Within r2SCAN, CrB₂ (chromium boride) (P6₃/mmc, #194) is found to have a resistivity–mean free path product along the worst axis of 16.1 ×10⁻¹⁶ Ω m².
α-BeH₂ was studied in vdW-DF-cx, where its volume equals 7.7 Å3/atom. In experiments on it, the volume is 8.09 Å³/atom (diffraction).
Within HSE06, Ba₃Ca₄H₁₂BrCl (P-6, #174) is found to have a theoretical minimum direct band gap of 4.35 eV and a theoretical electronic band gap Eg with SOC included of 3.71 eV.
Within r2SCAN, Hf₂Zr₄B₃C (C2, #5) is found to have a mean nearest-neighbour (NN) distance of carbon for a coordination number of 6 of 2.336 Å and a mean nearest-neighbour (NN) distance of boron for a coordination number of 6 of 2.400 Å.
Cu2HgSnSeS3 (Cm) was studied in r²SCAN + SOC (remark: The undoped crystal's own electrons and holes change the coefficient by 10 μV/K or more up to 10¹⁹ per cm³ at 300 K, up to 10²⁰ at 600 K and up to 10²⁰ at 900 K, and the second set's often at heavier doping and lower temperature too. Those values, of which some even have their sign reversed, hang on the gap, and on giving electrons and holes the same relaxation time. r2SCAN usually makes a gap too narrow. HSE06 gives these bands a gap of 0.62 eV), where its S (undoped, third-best conducting axis, 300 K) equals -56 μV/K, its S (undoped, third-best conducting axis, 600 K) equals -35 μV/K and its S (undoped, third-best conducting axis, 900 K) equals -47 μV/K.
V substituting for Pd in L12 PdCu3 (Pm-3m) (1 in 8) was studied in r²SCAN+rVV10, where its near-Fermi-level density of states (DOS, window half-width ≈ 0.4 eV) equals 0.401 states/eV per atom, its electron spin polarization in an energy window around EF equals 11.68 %, its M_tot per cell equals 3.338 μB and its maximum site-projected spin moment equals 2.170 μB.
Within r²SCAN with HSE06 band edges, the point defect Oᵢ in SrAl₄O₇ (strontium aluminum oxide) (C2/c, #15) (remark: further charges may be stable) is found to have an E_ZPL (electron capture, initial charge -1) of 2.79 eV and a dFC (electron capture, initial charge state -1) of 2.55 eV.
In6Sn8S19 (P1) was studied in r2SCAN, where its electron DOS effective mass equals 1.3 mₑ, its effective density of states in the conduction band at 300 K equals 3.9e+19 cm^-3, its CB1–CB2 separation equals 0.30 eV, its hole mass equals 1.3 mₑ, its valence-band density-of-states effective mass equals 1.9 mₑ and its NV (300 K) equals 6.5e+19 cm^-3.
Within r²SCAN+rVV10, K₃TmBi₂S₆ (potassium thulium bismuth sulfide) (C2/m, #12) is found to have a Bi-site Vzz of -0.90 ×10²¹ V/m², a quadrupole asymmetry parameter for bismuth of 0.01, a Bi quadrupolar coupling constant CQ (absolute value) of 9.20 MHz and a highest ν_NQR(Bi) of 1.53 MHz.
intermetallic FeNi₃ (Cmmm, #65) was studied in r2SCAN, where its plasma frequency equals 6.88 eV, its vF,rms equals 5.00 ×10⁵ m/s, its ρ0 × λ equals 6.62 ×10⁻¹⁶ Ω m², its ħω_p,min equals 6.57 eV, its highest plasma frequency ωp in any direction equals 7.40 eV and its ρ × λ (best axis) equals 5.00 ×10⁻¹⁶ Ω m².
Within LDA, a neutral Sb vacancy in InGa3As3Sb (R3m) (32-atom cell, from the pure elements) (remark: doubtful: it includes the strain energy of another functional's geometry) is found to have a defect formation energy of 1.08 eV.
Within LDA, Pt₄Ni₃PdAu₄In₄ (I4mm, #107) (remark: doubtful: it includes the strain energy of another functional's geometry) is found to have an enthalpy of formation of -0.16 eV/atom.
Within r²SCAN+D3(BJ), the point defect Hᵢ (q = 0) in ZnTe (zinc telluride) (P-3m1, #164) (36-atom cell) is found to have a greatest distance moved by any host atom of 1.527 Å.
intermetallic Mn₄FePtNi₄ (P4mm, #99) (-0.8% biaxial strain in the (001) plane) was studied in HISS, where its magnetization M equals 2.34 Bohr magnetons per atom.
intermetallic SrRhPdSn₂ (P4/nmm, #129) was studied in r2SCAN, where its volume equals 22.8 Å3/atom.
CuV2O6 (P-1) was studied in r2SCAN, where its stiffness matrix element C11 equals 220 GPa, its stiffness matrix element C12 equals 24.4 GPa, its stiffness matrix element C13 equals 63.4 GPa, its stiffness matrix element C22 equals 88.2 GPa, its stiffness matrix element C23 equals 25.2 GPa and its stiffness matrix element C33 equals 105 GPa.